Measured properties

In the laboratory, CaCrO3 (Pnma, powder, orthorhombic GdFeO3-type perovskite, for Cr, 1.8 K) shows an ordered moment of 1.38 μB.
According to lab measurements, HoCoSi (Pnma, powder, for Ho, 1.7 K) has an ordered moment of 6.5 μB.
In the laboratory, Cu2FeGeS4 (I-42m, give or take 0.3, at 4.2 K, by neutron diffraction, on a powder, for Fe) shows an ordered moment of 3.5 μB.